Simulation summary

## CrB (Cmcm)
r²SCAN results
incompressibility: 273 GPa
lab value: bulk modulus = 269 GPa (powder, X-ray diffraction under hydrostatic compression)